DFT results

Li$_2$MgHgF$_6$ (R3), +2% uniaxial strain parallel to [0001] by PBEsol => calculated smallest valence-to-conduction band gap at the same k-point 3.040 eV
Tl2Ag2SeTe (P-6m2) by HISS => calculated smallest valence-to-conduction band gap at the same k-point 0.441 eV, hole effective mass m$_h$* harmonically averaged over directions 0.134 m_e
Cu$_3$As (Pm$\bar{3}$m) by HSE06 => calculated smallest valence-to-conduction band gap at the same k-point 1.717 eV
idealized high-cristobalite GaPO$_4$ by r2SCAN+D3(BJ) => calculated smallest valence-to-conduction band gap at the same k-point 5.274 eV [experiment: GaPO4 (P3121): band gap 7.1 eV]
MgHgSi$_2$As$_4$ (I$\bar{4}$) by HSE06 => calculated smallest valence-to-conduction band gap at the same k-point 1.503 eV
InAlN2 (P3m1), +1% biaxial strain in the (11-20) plane, other dimensions held by DD-PBE0 => calculated smallest valence-to-conduction band gap at the same k-point 1.906 eV [experiment: Al0.5In0.5N (alloy, wurtzite, P63mc): optical gap 2.56 eV (film, sputtered on sapphire, degenerate n-type 10^20-10^21 cm-3, Burstein-Moss shifted)]
NaLi2Rh3Te6 (R-3) by HSE06 => calculated smallest valence-to-conduction band gap at the same k-point 0.878 eV, hole effective mass m$_h$* harmonically averaged over directions 0.462 m_e
LuInSe$_2$ (R3m), biaxially strained by -0.5% in the (0001) plane by HSE06 => calculated smallest valence-to-conduction band gap at the same k-point 2.260 eV, energy difference ΔE with respect to the unstrained lattice 0.347 meV/atom, mean in-plane stress σ$_∥$ (positive = tensile) -0.402 GPa
RbGeP (R3m) by M05 => calculated smallest valence-to-conduction band gap at the same k-point 2.099 eV
SrIn$_2$O$_4$ (R$\bar{3}$m) by TASK => calculated smallest valence-to-conduction band gap at the same k-point 2.113 eV [experiment: SrIn2O4 (orthorhombic, Pnma): band gap 3.67 eV (powder, diffuse reflectance)]
Pb2O3 (P21/c), +3% uniaxial strain along [100], other dimensions held by LDA => calculated smallest valence-to-conduction band gap at the same k-point 1.134 eV
ordered Cs$_{0.5}$K$_{1.5}$S (P$\bar{4}$m2) by HSE06 => calculated smallest valence-to-conduction band gap at the same k-point 3.099 eV, hole effective mass m$_h$* harmonically averaged over directions 2.189 m_e
C$_2$H$_6$Cd (P2$_1$/c) by vdW-DF3-opt2 => calculated smallest valence-to-conduction band gap at the same k-point 3.766 eV
BaCaHf$_2$O$_6$ (Pmm2) by HSE06@PBE => calculated smallest valence-to-conduction band gap at the same k-point 5.727 eV
GaTe (R-3m), +1.5% uniaxial strain along [11-20], other dimensions held by TPSS => calculated smallest valence-to-conduction band gap at the same k-point 0.455 eV [experiment: GaTe (P63/mmc): smallest direct gap 1.45 eV (film, optical transmission)]
HfZr$_2$PbO$_8$ (I$\bar{4}$2m) by LDA => calculated smallest valence-to-conduction band gap at the same k-point 2.193 eV
ScHSSe (Cmc21) by LDA => calculated smallest valence-to-conduction band gap at the same k-point 1.339 eV
Ag$_3$TaTe$_4$ (P$\bar{4}$3m) by HSE06 => calculated smallest valence-to-conduction band gap at the same k-point 2.335 eV
RbKAg$_2$Se$_2$ (P$\bar{3}$m1) by r2SCAN => calculated smallest valence-to-conduction band gap at the same k-point 0.546 eV
Na$_2$SiGeH$_6$ (Pm) by HSE06 => calculated smallest valence-to-conduction band gap at the same k-point 3.219 eV
BaCdBiF (P4/nmm) by HSE06 => calculated smallest valence-to-conduction band gap at the same k-point 0.803 eV
MgTa$_2$S$_4$ (Imm2), at 12 GPa by TPSSh => calculated smallest valence-to-conduction band gap at the same k-point 0.959 eV
MgCdZnSe$_3$ (P3m1) by r2SCANh => calculated smallest valence-to-conduction band gap at the same k-point 2.167 eV
GeGaSbSe (P3m1) by B3PW91 => calculated smallest valence-to-conduction band gap at the same k-point 1.122 eV